formula, symmetry, case, functional, volume [Å^3/atom], experimental value
TlFrBr2, "R-3m, #166", -, PET-MAD-S 1.6 (machine-learned potential), 43.2, -
ordered Ba0.5Ca0.5O2, "P-1, #2", -, r2SCAN meta-GGA, 15.1, -
ZnCu2SiSe2S2, "C2, #5", -, r2SCAN meta-GGA, 19.4, -
Fe3Hf2Si, "P63/mmc, #194", -, r2SCAN meta-GGA, 14.1, -
PbCa3S4, "P4/mmm, #123", at p = 6 GPa, DFT (PBEsol), 21.5, -
Sn4Zn4O11, "P1, #1", -, r2SCAN meta-GGA, 11.6, -
orthorhombic beryllium silicon nitride, "Pna21, #33", -, r2SCAN+D4, 8.3, volume 8.36 Å³/atom (diffraction)
GaBi3P4, "Pm, #6", -, r2SCAN meta-GGA, 29.2, -